Calculated properties

Ca7YPd8(211) (space group Pm-3m)
functional: DFT (r2SCAN)
surface energy: 0.89 J/m²

Co3InSnS2 (space group R-3m), N at the S position
functional: r2SCAN with HSE06 band edges
transition level above valence band (+1/0): 0.23 eV
transition level below conduction band (+1/0): 0.49 eV
transition level above valence band (0/-1): 0.47 eV
transition level below conduction band (0/-1): 0.25 eV

NiAs-type palladium monotelluride(10-10), 14.4 Å thick film
functional: hybrid DFT (HSE06)
work function: 4.96 eV

Li3Tl2Br5 (space group C2/m), +1% biaxial strain in the (001) plane, other dimensions held
functional: DFT (r2SCAN)
energy relative to the unstrained cell: 0.830 meV/atom
mean in-plane stress, positive in tension: 0.469 GPa

MnCo5Zn6 (space group Immm)
functional: DFT (r2SCAN)
formation energy: -0.04 eV per atom

defect chalcopyrite cadmium indium telluride, P = 4 GPa
functional: DFT (r2SCAN)
lowest optical phonon at the zone centre (negative if imaginary): 44.00 cm⁻¹
mean lattice thermal conductivity at 300 K: 2.718 W/(m K)
lattice thermal conductivity across the c axis at 300 K: 2.800 W/(m K)
lattice thermal conductivity along the c axis at 300 K: 2.553 W/(m K)
mean lattice thermal conductivity at 300 K with a single isotope of each element: 2.752 W/(m K)
experiment: CdIn2Te4 (I-4) at ambient pressure: thermal conductivity 1.2 W/(m K) (300 K)

Mn3B4 (space group Immm)
functional: revPBE
formation energy: -0.40 eV per atom
experiment: formation enthalpy -236.4 kJ/mol (orthorhombic, 298 K)

Ni5SnSb (space group P4/mmm), on the lattice of Pt5SnSb
functional: PBEsol+DMFT
calculated band gap: 0.00 eV

FePt2Ni6(100) (space group C2/m), 7.7 Å thick film
functional: EAM (force field)
surface energy: 2.45 J/m²

calcite-type indium borate (space group R-3c), Mg at the In position
functional: r2SCAN with HSE06 band edges
remark: further charges may be stable
transition level above valence band (0/-1): 1.23 eV
transition level below conduction band (0/-1): 3.48 eV

Fe2RuIr6 (space group P-1)
functional: DFT (r2SCAN)
largest spin moment within a sphere: 3.07 μB

K3NpF6 (space group P21/c)
functional: DFT (r2SCAN)
volume: 19.6 Å³ per atom